compound & space group & system & method & remark & result & experimental value \\
\hline
monoclinic HgMn$_{2}$SnCl$_{8}$ & P2/m, #10 & - & HSE & - & calculated minimum direct band gap 2.88 eV; calculated electronic band gap E$_{g}$ with SOC included 2.49 eV & - \\
monoclinic carbon dioxide (CO$_{2}$) & C2/c, #15 & - & SevenNet-l3i5+D3(BJ) (machine-learned potential) & - & V/N 16 Å³/atom & CO2 (Pa-3): volume = 14.82 Å³/atom (150 K, diffraction) \\
hexagonal EuTl$_{3}$ & P6$_{3}$/mmc, #194 & - & r²SCAN & - & closest Tl–Tl contact distance 3.31 Å; minimum europium–thallium bond distance d$_{min}$ 3.38 Å & - \\
MgHgZn2S4 & P-4m2 & - & HISS & - & lowest q = 0 optical phonon frequency ν$_{opt}$ (minus sign if imaginary) 40.63 cm⁻¹ & - \\
monoclinic TiVB$_{2}$ & C2/m, #12 & 2/2 SL & PET-OMAD-S (machine-learned potential) & - & arithmetic mean of the Voigt and Reuss shear moduli 186.3 GPa; Hill-averaged Young's modulus 434.9 GPa; Poisson's ratio (Voigt–Reuss–Hill average) 0.167; longitudinal wave velocity of the polycrystalline aggregate 9.447 km s⁻¹; transverse acoustic velocity v$_{T}$ in polycrystalline form 5.972 km s⁻¹; Debye characteristic temperature from elastic data 921.3 K & - \\
monoclinic La$_{3}$GaO & C2/m, #12 & (110) slab, 12.4 Å slab & HSE & - & DOS within ~0.2 eV of E$_{F}$ 0.609 states/eV per atom & - \\
tetragonal Cu$_{2}$InBS$_{4}$ & I-4, #82 & - & HSE & - & V/N 18 Å³/atom & - \\
hexagonal ordered ZrI$_{1.5}$Cl$_{1.5}$ & P-62m, #189 & - & HSE & - & calculated band gap 0.9 eV & - \\
orthorhombic CuPtRhS$_{4}$ & Imma, #74 & - & r²SCAN shifted to the HSE06 gap & - & calculated E$_{onset}$ − E$_{g}$ 0.32 eV; direct optical absorption onset E$_{onset}$ at 10 μm⁻¹ 1.77 eV; 589 nm absorption coefficient due to k-conserving transitions 17 per μm; limiting efficiency of a 0.5-micrometre-thick solar cell based on the direct absorption spectrum 23.3 % & - \\
orthorhombic Mn$_{5}$Fe & Cmmm, #65 & - & PET-OMat-S (machine-learned potential) & - & arithmetic mean of the Voigt and Reuss shear moduli 77.29 GPa; Hill-averaged Young's modulus 198.7 GPa; Poisson's ratio (Voigt–Reuss–Hill average) 0.285; longitudinal wave velocity of the polycrystalline aggregate 5.633 km s⁻¹; transverse acoustic velocity v$_{T}$ in polycrystalline form 3.088 km s⁻¹; Debye characteristic temperature from elastic data 457.0 K & - \\
Al$_{2}$O$_{3}$-SnO$_{2}$-In$_{2}$O$_{3}$-Ga$_{2}$O$_{3}$ glass (molar ratio 25.8:48.5:15.2:10.6) & - & - & r²SCAN+rVV10 & a learned potential made the glass & clamped-ion relative permittivity 3.68; static dielectric constant κ 11.6 & - \\
HgRh2O4 & Fd-3m & - & r²SCAN & - & mass density 8.964 g cm⁻³; mean nearest-neighbour distance 2.077 Å; a 8.867 Å; mean bond length between the Hg site and its 4 nearest neighbours 2.237 Å & - \\
trigonal GaB$_{2}$P$_{3}$ & P3m1, #156 & - & GGA-PBEsol & doubtful: the gap is so narrow that the bands may be crossed or inverted & calculated direct band gap 1.227 eV & - \\
cubic SrF$_{2}$(111) grown on hexagonal MoS$_{2}$(0001) & - & - & r²SCAN+rVV10 & - & separation work 0.270 J/m2; shortest distance across the interface 2.92 Å; potential step due to the interface dipole -0.0652 eV & - \\
tetragonal hafnium germanate (HfGeO$_{4}$) & I4$_{1}$/amd, #141 & - & r²SCAN & - & conduction-band effective mass 0.47 m_0 & - \\
cubic La$_{3}$Cu$_{3}$As$_{4}$ & I-43d, #220 & - & r²SCAN+rVV10 & - & magnetization M 0.0 μB per atom & - \\
orthorhombic Ta$_{5}$V & Cmmm, #65 & (010) biaxial strain, ε = +2.25% & GGA-PBEsol & - & DOS within ~0.2 eV of E$_{F}$ 1.492 states/eV per atom; strain energy 12.95 meV per atom; average in-plane normal stress (+ tensile, − compressive) 5.122 GPa & - \\
hexagonal CaAu$_{2}$ & P6/mmm, #191 & - & r²SCAN & - & V$_{zz}$ at the Ca nucleus 0.17 ×10²¹ V/m²; η of the EFG at Ca 0.00; absolute value of the nuclear quadrupole coupling constant of calcium 0.163 MHz; highest-frequency Ca NQR line 0.035 MHz & - \\
hexagonal LiYGa$_{4}$ & P-6m2, #187 & - & r²SCAN+SOC & The undoped crystal's own electrons and holes change the coefficient by 10 μV/K or more up to 10²⁰ per cm³ at 300 K, up to 10²⁰ at 600 K and up to 10²⁰ at 900 K, and the second set's often at heavier doping and lower temperature too. Those values, of which some even have their sign reversed, hang on the overlap, and on giving electrons and holes the same relaxation time. r2SCAN can close a real gap. HSE06 gives these bands no gap & Seebeck coefficient at zero doping and T = 300 K -14 uV/K; Seebeck coefficient at zero doping and T = 600 K -26 uV/K; Seebeck coefficient at zero doping and T = 900 K -34 uV/K & - \\
TbYSb2 & P4/mmm & - & r²SCAN & - & mass density 6.80 g cm⁻³; energy relative to the most stable decomposition products 0 meV per atom; total density of states (TDOS) at E$_{F}$ 0.11 per eV per atom & - \\
orthorhombic Sr$_{3}$Zn$_{4}$Ga$_{4}$ & Immm, #71 & - & r²SCAN & - & spectral reflectance R(λ) at 450 nm 44 %; spectral reflectance R(λ) at 550 nm 53 %; spectral reflectance R(λ) at 633 nm 58 %; spectral reflectance R(λ) at 650 nm 58 % & - \\
monoclinic Sr$_{2}$NiSb$_{2}$ & C2/m, #12 & - & HSE & - & calculated band gap 0.0 eV & - \\
Hf in place of Si at the interface of SiO2 on 4H-SiC(0001) & - & 1.74×10¹⁴ per cm² & HSE & a nearly equal site gives another shift; an idealized interface; this method failed its lab check & interface segregation energy relative to bulk 4H-SiC -3.30 eV & - \\
K2NiF4-type Ba$_{2}$ZrO$_{4}$ & - & neutral V$_\text{Ba}$ center, Ba-rich chemical potentials & r²SCAN & - & E$_{f}$ (unrelaxed) 9.97 eV & - \\